According to PET-OMAD-S (machine-learned potential), CdMgSe2 (P3m1) has an entropy at 298.15 K of 156.96 J/(mol K).
According to PET-OMAD-S (machine-learned potential), luzonite AlGa3As4 has a mean linear thermal expansion coefficient at 300 K of 5.665 10⁻⁶/K, a mean Grüneisen parameter at 300 K of 0.651, a heat capacity at constant pressure at 300 K of 185.04 J/(mol K) and an entropy at 298.15 K of 259.20 J/(mol K).
At the PET-OMAD-S (machine-learned potential) level, gamma-MgAgSb shows a lowest optical phonon at the zone centre (negative if imaginary) of 132.2 cm⁻¹, a mean linear thermal expansion coefficient at 300 K of 20.02 10⁻⁶/K, a mean Grüneisen parameter at 300 K of 2.100, a heat capacity at constant pressure at 300 K of 74.85 J/(mol K) and an entropy at 298.15 K of 122.73 J/(mol K). When MgAgSb (F-43m) is measured, the linear thermal expansion coefficient is 21 10⁻⁶/K (300 to 693 K, high-temperature powder X-ray diffraction).
According to a learned potential, harmonic, on a structure that the potential relaxed and DFT didn't, NaAlSiSe4 (I222) (element: Na) has a ratio of the lowest phonon gap's upper edge to its lower (1 if there is no gap) by a learned potential of 1.04, a zero-point energy by a learned potential of 36.2 meV per atom, a vibrational entropy at 298 K by a learned potential of 247.1 J/(mol K), a mean frequency of Na's vibrations by a learned potential of 94 cm⁻¹ and a root-mean-square displacement of Na along one axis at 298 K by a learned potential of 0.262 Å.
At the PBEsol, harmonic, at constant volume level, Gd2NiCoO6 (R-3) shows a harmonic heat capacity at 298 K by PBEsol of 201 J/(mol K).
At the PBEsol level, TiAg2In (Fm-3m) shows a lowest optical phonon at the zone centre (negative if imaginary) of 112.2 cm⁻¹, a mean linear thermal expansion coefficient at 300 K of 14.28 10⁻⁶/K, a mean Grüneisen parameter at 300 K of 2.205, a heat capacity at constant pressure at 300 K of 100.76 J/(mol K) and an entropy at 298.15 K of 166.20 J/(mol K).
At the PET-OMAD-S (machine-learned potential) level, θ-Al2Cu (I4/mcm) (under 6 GPa) shows a lowest optical phonon at the zone centre (negative if imaginary) of 145.0 cm⁻¹, a mean linear thermal expansion coefficient at 300 K of 12.92 10⁻⁶/K, a thermal expansion coefficient across the c axis at 300 K of 12.19 10⁻⁶/K, a thermal expansion coefficient along the c axis at 300 K of 14.38 10⁻⁶/K, a mean Grüneisen parameter at 300 K of 1.835 and a heat capacity at constant pressure at 300 K of 69.24 J/(mol K). In the lab, Al2Cu (I4/mcm) at ambient pressure shows a linear thermal expansion coefficient of 16.1 10⁻⁶/K and a heat capacity of 73.56 J/(mol K) (290 to 373 K, mean over 17-100 C).
At the PET-OMAD-S (machine-learned potential) level, Ga2AsN (P-4m2) shows a lowest optical phonon at the zone centre (negative if imaginary) of 109.3 cm⁻¹, a mean linear thermal expansion coefficient at 300 K of 9.701 10⁻⁶/K, a thermal expansion coefficient across the c axis at 300 K of -8.127 10⁻⁶/K, a thermal expansion coefficient along the c axis at 300 K of 45.36 10⁻⁶/K, a mean Grüneisen parameter at 300 K of 1.393 and a heat capacity at constant pressure at 300 K of 87.08 J/(mol K).
At the PBEsol level, LiInSi (F-43m) shows a lowest optical phonon at the zone centre (negative if imaginary) of 248.6 cm⁻¹, a mean linear thermal expansion coefficient at 300 K of 14.39 10⁻⁶/K, a mean Grüneisen parameter at 300 K of 1.258, a heat capacity at constant pressure at 300 K of 68.52 J/(mol K) and an entropy at 298.15 K of 85.80 J/(mol K).
According to PBEsol, KLaS2 (R-3m) has a lowest optical phonon at the zone centre (negative if imaginary) of 95.09 cm⁻¹, a mean linear thermal expansion coefficient at 300 K of 15.77 10⁻⁶/K, a mean Grüneisen parameter at 300 K of 1.345, a heat capacity at constant pressure at 300 K of 96.56 J/(mol K) and an entropy at 298.15 K of 140.40 J/(mol K).
At the PET-MAD, harmonic, on a structure that the potential relaxed and DFT didn't level, LiTaH4 (I41/amd) (element: H) shows a ratio of the lowest phonon gap's upper edge to its lower (1 if there is no gap) by a learned potential of 1.62, a zero-point energy by a learned potential of 175.6 meV per atom, a vibrational entropy at 298 K by a learned potential of 54.0 J/(mol K), a mean frequency of H's vibrations by a learned potential of 1290 cm⁻¹, a mean force constant of H by a learned potential of 104 N/m and a root-mean-square displacement of H along one axis at 0 K by a learned potential of 0.1186 Å.
According to PBEsol, galena (PbS) (Fm-3m) (at 2 GPa) has a mean linear thermal expansion coefficient at 300 K of 14.46 10⁻⁶/K, a mean Grüneisen parameter at 300 K of 1.856, a heat capacity at constant pressure at 300 K of 49.26 J/(mol K) and an entropy at 298.15 K of 85.56 J/(mol K). In the lab, PbS (B1, Fm-3m) at ambient pressure shows a heat capacity of 11.75 cal/(mol K) (300 K). In the lab, PbS (Fm-3m) at ambient pressure shows a standard entropy of 91 J/(mol K) (298 K). In the lab, PbS (NaCl type, Fm-3m) at ambient pressure shows a Grüneisen parameter of 2. In the lab, PbS (cubic, Fm-3m) at ambient pressure shows a linear thermal expansion coefficient of 20.3 10⁻⁶/K.
According to PET-OMat, harmonic, on a structure that the potential relaxed and DFT didn't, DyTaN2 (P63/mmc) has a ratio of the lowest phonon gap's upper edge to its lower (1 if there is no gap) by a learned potential of 2.11, a zero-point energy by a learned potential of 63.3 meV per atom and a vibrational entropy at 298 K by a learned potential of 83.6 J/(mol K).
At the PET-MAD, harmonic (on a structure that the potential relaxed and DFT didn't) level, Li2Cd3SiAs4 (P-42m) shows a ratio of the lowest phonon gap's upper edge to its lower (1 if there is no gap) by a learned potential of 1.06, a zero-point energy by a learned potential of 34.9 meV per atom, a vibrational entropy at 298 K by a learned potential of 335 J/(mol K) and a harmonic heat capacity at 298 K by a learned potential of 229 J/(mol K).
According to PBEsol+DMFT at 600 K with a fixed double counting, paramagnetic, C15 YCo2 (double counting: fixed, kelvin: 600) has a paramagnet's gap by DMFT of 0.0 eV, a mass enhancement by DMFT of 1.7, an electronic heat capacity coefficient γ by DMFT, per formula unit of 14.4 mJ/(mol K²), a paramagnet's largest lasting local moment along one axis by DMFT of 0.4 μB and a largest instantaneous local moment along one axis by DMFT of 1.51 μB. Experiment gives YCo2 (Fd-3m) a band gap of 0 eV (a metal, no gap) and a Sommerfeld coefficient of 36.3 mJ/(mol K²).
According to PBEsol+DMFT at 600 K with a fixed double counting, paramagnetic, Ni3Sn (Fm-3m) (double counting: fixed, kelvin: 600) has a paramagnet's gap by DMFT of 0.0 eV, a mass enhancement by DMFT of 1.5, an electronic heat capacity coefficient γ by DMFT, per formula unit of 8.8 mJ/(mol K²), a paramagnet's largest lasting local moment along one axis by DMFT of 0.2 μB and a largest instantaneous local moment along one axis by DMFT of 1.00 μB. In the lab, Ni3Sn (P63/mmc) shows a band gap of 0 eV (metallic, no gap) and a Sommerfeld coefficient of 9 mJ/(mol K²) (from the heat capacity, on a polycrystal).
At the r2SCAN+U, harmonic level, Al2VO4(PO4) (C2) shows a ratio of the lowest phonon gap's upper edge to its lower (1 if there is no gap) by r2SCAN+U of 1.09, a zero-point energy by r2SCAN+U of 93.1 meV per atom and a vibrational entropy at 298 K by r2SCAN+U of 210 J/(mol K).
At the PBEsol, harmonic, at constant volume level, LiMgPtSn (F-43m) (element: Pt) shows a harmonic heat capacity at 298 K by PBEsol of 91.2 J/(mol K).
At the a learned potential, harmonic, on a structure that the potential relaxed and DFT didn't level, CaPt3As (I4mm) (element: Pt) shows a ratio of the lowest phonon gap's upper edge to its lower (1 if there is no gap) by a learned potential of 1.07, a zero-point energy by a learned potential of 26.7 meV per atom, a vibrational entropy at 298 K by a learned potential of 188.5 J/(mol K), a mean frequency of Pt's vibrations by a learned potential of 111 cm⁻¹ and a root-mean-square displacement of Pt along one axis at 298 K by a learned potential of 0.075 Å.
According to PBEsol, Cd2TeS (P-4m2) has a mean linear thermal expansion coefficient at 300 K of 4.904 10⁻⁶/K, a mean Grüneisen parameter at 300 K of 0.544, a heat capacity at constant pressure at 300 K of 95.60 J/(mol K) and an entropy at 298.15 K of 168.92 J/(mol K).
At the r2SCAN, harmonic, at constant volume level, SiN (Cmc21) shows a harmonic heat capacity at 298 K by r2SCAN of 28.4 J/(mol K).
At the PBEsol level, Cu3Al2InO6 (C2/m) shows a mean electronic relative permittivity of 5.552, a mean linear thermal expansion coefficient at 300 K of 5.590 10⁻⁶/K, a mean Grüneisen parameter at 300 K of 0.930, a heat capacity at constant pressure at 300 K of 225.6 J/(mol K), an entropy at 298.15 K of 231.7 J/(mol K) and a long-wavelength refractive index (mean over directions) of 2.356.
According to PET-OMAD-S (machine-learned potential), Ca4TeSe3 (Pm-3m) has a mean linear thermal expansion coefficient at 300 K of 18.44 10⁻⁶/K, a mean Grüneisen parameter at 300 K of 1.726, a heat capacity at constant pressure at 300 K of 196.80 J/(mol K) and an entropy at 298.15 K of 297.44 J/(mol K).
At the PET-OMAD, harmonic (on a structure that the potential relaxed and DFT didn't) level, Na5PbSb (Cm) shows a ratio of the lowest phonon gap's upper edge to its lower (1 if there is no gap) by a learned potential of 1, a zero-point energy by a learned potential of 19.7 meV per atom, a vibrational entropy at 298 K by a learned potential of 316.4 J/(mol K) and a harmonic heat capacity at 298 K by a learned potential of 170.1 J/(mol K).